Computed values

[BLYP+D3(BJ)] hexagonal lithium antimonide (space group P63/mmc, hexagonal): volume = 17.2 Å³/atom [observed: volume = 19.88 Å³/atom (diffraction)]